DFT results

CdPb₂S₃ (space group P3̄m1, #164) / PET-OMat-S (machine-learned potential) / V/N: 25 Å³ per atom
ordered Cs₀.₅K₀.₅MgAs (space group P4mm, #99) / PBEsol / V/N: 29 Å³ per atom
C₁₅H₉BrCl₂O (space group P2₁, #4) / r²SCAN+rVV10 / V/N: 12 Å³ per atom
Ti₂Hf₂C₃ (space group C2/m, #12) / r2SCAN / V/N: 13 Å³ per atom
ordered Sn₀.₆Si₀.₃Ge₀.₁ (space group Imm2, #44) / PBEsol / V/N: 29 Å³ per atom
Al₂GaP₂As (space group I4̄m2, #119), under uniaxial strain of +4.5% in the [110] direction / GFN1-xTB (tight binding) / V/N: 22 Å³ per atom
O (space group P4₁2₁2, #92) / rVV10 (remark: doubtful) / V/N: 18 Å³ per atom
C₁₂H₁₀N₄O₂ (space group P2₁/c, #14) / r²SCAN+rVV10 / V/N: 9 Å³ per atom
Sc5Al3C (space group P63/mcm) / PET-OMAD-S (machine-learned potential) / V/N: 19 Å³ per atom
SnS₂ (space group Ibam, #72) / r²SCAN+rVV10 / V/N: 29 Å³ per atom
TlTe (space group I4/mcm, #140) / r²SCAN+rVV10 / V/N: 33 Å³ per atom; vs measured: volume 32.37 Å³/atom (diffraction)
In₃Tl₂Br₈ (space group C2/m, #12) / r²SCAN+rVV10 / V/N: 32 Å³ per atom
NbRhNiO₆ (space group P4₂nm, #102) / r²SCAN+U / V/N: 11 Å³ per atom
Y8Sb4AsSe3 (space group R-3m) / r²SCAN+rVV10 / V/N: 27 Å³ per atom
GaScSiO₅ (space group P2₁/c, #14) / r2SCAN / V/N: 12 Å³ per atom
V2GaS4 (space group I41/amd), +1% uniaxial strain along [110] / PET-OMat-S (machine-learned potential) / V/N: 19 Å³ per atom
Ir₄Ta₂ScYSb₄ (space group P2₁, #4), superlattice, 2/2 stacking / r2SCAN / V/N: 21 Å³ per atom
TiTaNb₂Si₂ (space group Immm, #71) / r²SCAN+SOC / V/N: 16 Å³ per atom
CsScO2 (space group P4/nmm) / r²SCAN+rVV10 / V/N: 19 Å³ per atom
ScBrI₂ (space group C2/m, #12), 3 GPa / MACE-MPA-0+D3(BJ) (machine-learned potential) / V/N: 31 Å³ per atom
Au₃Mn (space group I4/mmm, #139) / r2SCAN / V/N: 17 Å³ per atom
Hf2NbB6 (space group P6/mmm) / r2SCAN / V/N: 10 Å³ per atom
Sc₂Cu₂Sr₃O₅Se₂ (space group I4/mmm, #139) / r2SCAN / V/N: 16 Å³ per atom
VRhO₄ (space group Cmmm, #65) / r2SCAN / V/N: 10 Å³ per atom
ZnMg₂S₃ (space group Cmc2₁, #36) / r²SCAN+rVV10 / V/N: 21 Å³ per atom
Y₅La₃O₁₂ (space group P1, #1) / r2SCAN / V/N: 16 Å³ per atom
Zn₂CaH₃O₃F₃ (space group Cm, #8) / SevenNet-0+D3(BJ) (machine-learned potential) / V/N: 11 Å³ per atom
Lu₂SrH₈ (space group P4/mmm, #123) / SOGGA / V/N: 13 Å³ per atom
TmCrCl6 (space group C2) / r²SCAN+U+rVV10 / V/N: 25 Å³ per atom
AlAgY (space group C2/m, #12) / r2SCAN / V/N: 22 Å³ per atom
HP-Bi₂O₃, +0.8% (0001) biaxial strain / PET-OMat-S (machine-learned potential) / V/N: 17 Å³ per atom; vs measured: unstrained Bi2O3 (P-421c): volume 16.88 Å³/atom (diffraction)
WTiMgO₆ (space group P3̄1c, #163) / r2SCAN / V/N: 11 Å³ per atom